The measured electron affinity of chlorine is 3.61 eV. Gadolinium's electron affinity is 0.21 eV. What is the electron affinity of neon? It is zero or negative, since the atom doesn't bind an extra electron. Beryllium has no positive electron affinity: its atomic anion is unbound. Potassium has an electron affinity of 0.50 eV. The electron affinity of the zirconium atom is 0.43 eV.